Al5P2Sb3 (space group Imm2) by PET-OMat-S (machine-learned potential) -> K0 59 GPa
C18H14O (space group P21) by r2SCAN+rVV10 -> Bader partial charge averaged over O sites -1.21 e
CuMgPmSe3 (space group P21/m) by r2SCAN shifted to the HSE06 gap -> long-wavelength refractive index 2.72, high-frequency dielectric constant ε∞ 7.39, n(589 nm) 3.01, double refraction at long wavelengths 0.168, optical birefringence at 589 nm 0.209, direct absorption onset at α = 1 μm⁻¹ 2.00 eV
MnPt8 (space group Immm) by r2SCAN -> logarithmic volume derivative of the magnetic moment 0.38, incompressibility K 250 GPa
tetragonal O4TiZn2 by r2SCAN -> linear thermal expansion coefficient αa at 300 K 8.2 10⁻⁶/K, b-axis CTE at 300 K 8.2 10⁻⁶/K, axial thermal expansivity αc at 300 K 9.4 10⁻⁶/K [lab value: O4TiZn2 (alloy, Fd-3m): linear thermal expansion coefficient 11.7 10⁻⁶/K (293 to 1298 K, high-temperature powder XRD)]
Mo7Sb8Se14 (space group P3) by r2SCAN -> net magnetic moment μ 0.00 Bohr magnetons per atom
ClH6N2Tl (space group C2/c) by r2SCAN+rVV10 -> vibrational free energy at 50 K 206 meV atom⁻¹, vibrational free energy at 100 K 203 meV atom⁻¹, vibrational free energy at 200 K 189 meV atom⁻¹, vibrational free energy at 298 K 170 meV atom⁻¹, vibrational free energy at 600 K 86 meV atom⁻¹, vibrational free energy at 1000 K -66 meV atom⁻¹
CdHg2S4Zn (11-20) surface (space group P3m1), 6.1 Å film by r2SCAN+rVV10 -> VBM depth below vacuum 6.10 eV
IrPtZn2 (space group P4/mmm) by r2SCAN -> DOS at the Fermi level 0.28 per eV per atom
O6Sc2W (110) surface (space group P42/mnm) by r2SCAN -> VBM depth below vacuum 7.37 eV
Sr2TaVO6 (space group I4/m) by r2SCAN+U -> V spin moment magnitude (with SOC) 1.47 μ_B
Al5AuTi6 (space group P2/m) by r2SCAN -> Ti 3d orbital occupancy per atom 3.0, centre of gravity of the occupied Ti 3d states with respect to the Fermi energy -1.70 eV, Au 5d orbital occupancy per atom 9.5, centre of gravity of the occupied Au 5d states with respect to the Fermi energy -5.63 eV, Al 3p orbital occupancy per atom 2.5, centre of gravity of the occupied Al 3p states with respect to the Fermi energy -3.20 eV
BiCsGeI6 (space group P312) by r2SCAN+rVV10 -> calculated smallest direct gap including spin–orbit coupling (SOC) 1.83 eV
indium phosphide (111)B/gallium germanium telluride (0001) interface by r2SCAN+rVV10 with HSE06 band edges -> VBM of InP relative to GaGeTe -0.65 eV, CBM of InP relative to GaGeTe -0.07 eV
Mg5Sr (space group P6/mmm) by r2SCAN -> Ep,mid/Ep,max of the three principal plasma energies 0.90, total solar absorptance of a smooth, flat surface 24 %, visible light transmittance of a film 10 nm thick 28 %, −Re(ε)/Im(ε) at a wavelength of 350 nm 2.33, R(350 nm) 77 %, ΔR between polarizations at 350 nm 3 points
Pd2Au8Ag (space group C2/m), (110) surface, 7.8 Å film by rev-vdW-DF2 -> near-Fermi-level density of states (DOS, window half-width ≈ 0.2 eV) 0.309 states/eV per atom
K4CaF6 (space group R-3c) by r2SCAN -> Bader partial charge averaged over K sites 0.88 e, Bader partial charge averaged over Ca sites 1.63 e, Bader partial charge averaged over F sites -0.86 e
AuCa3O (space group Pm-3m) by r2SCAN -> Au 5d orbital occupancy per atom 9.8, centre of gravity of the occupied Au 5d states with respect to the Fermi energy -4.44 eV, O 2p orbital occupancy per atom 5.5, centre of gravity of the occupied O 2p states with respect to the Fermi energy -5.05 eV
Cu2MgSnS3Se (space group Cc) by r2SCAN (remark: doubtful: the average over energy may be far from the value at the Fermi level itself, and can even change the other way) -> near-Fermi-level density of states (DOS, window half-width ≈ 0.4 eV) 0.248 states/eV per atom
BiCaSbZn (space group I4/mmm), -1% biaxial strain in the (100) plane by LDA -> calculated VBM–CBM gap 0.00 eV
GeMg4O8Si (space group F-43m) by PBEsol -> volume 9.8 Å³/atom
Ag2BaF2SrTe2 (space group P4mm), V_Ag, in the growth that favours it most by r2SCAN with HSE06 band edges -> defect formation enthalpy with the Fermi energy at midgap -0.22 eV
Nb4Ta4Ti3 (space group C2/m) by r2SCAN -> Ti 3d partial density of states at the Fermi level per eV per Ti atom 1.51, Ta 5d partial density of states at the Fermi level per eV per Ta atom 1.06, Nb 4d partial density of states at the Fermi level per eV per Nb atom 1.17
C15 Bi2K (311) surface by r2SCAN+rVV10 -> surface energy σ 0.34 J m⁻²
AlGa4Mg (space group P-6m2) by r2SCAN -> L* (CIELAB colour) 91, color coordinate a* -1, colour coordinate b* -3, chroma in the CIE L*a*b* colour space 3
AgScSe2 (space group P-3m1), Sc_Ag, in the growth that favours it most by r2SCAN with HSE06 band edges (remark: further charges may be stable) -> defect formation enthalpy with the Fermi energy at midgap 1.41 eV
CoPt2Zr5 (space group Pbam) by r2SCAN -> absorptive part of the interband relative permittivity at 0.5 eV 106, absorptive part of the interband relative permittivity at 0.75 eV 65, absorptive part of the interband relative permittivity at 1 eV 46, absorptive part of the interband relative permittivity at 1.25 eV 36, absorptive part of the interband relative permittivity at 1.5 eV 27, absorptive part of the interband relative permittivity at 2 eV 20
CuPt3Sr2Zn4 (space group P-4m2) by r2SCAN -> density 9.35 g/cm³
Al3La2Ru2 (space group C2/m) by r2SCAN -> elastic constant C44 76.9 GPa, elastic constant C55 48.1 GPa, elastic constant C66 13.7 GPa, elastic constant C15 4.1 GPa, elastic constant C25 2.7 GPa, elastic constant C35 19.3 GPa
Nb2NiO6 (space group P321) by HSE06 -> calculated VBM–CBM gap 3.84 eV [lab value: Nb2NiO6 (columbite-type orthorhombic, Pbcn): band gap 2.2 eV]
At3Cs2K (space group P-3m1) by r2SCAN with spin–orbit coupling -> spin splitting ΔEVB 0.00 meV, spin-splitting parameter α of the valence band 0.00 eV Å, spin splitting of the conduction band 0.00 meV, conduction-band spin-splitting coefficient α 0.00 eV Å
Mg(ClO3)2·2H2O (space group P21/c), holes by HSE06 with spin–orbit coupling -> thermoelectric power (TEP) at 900 K with doping of 1e+18 per cubic centimetre 835 μV K⁻¹, thermoelectric power (TEP) at 900 K with doping of 1e+19 per cubic centimetre 636 μV K⁻¹, thermoelectric power (TEP) at 900 K with doping of 1e+20 per cubic centimetre 438 μV K⁻¹, thermoelectric power (TEP) at 900 K with doping of 1e+21 per cubic centimetre 242 μV K⁻¹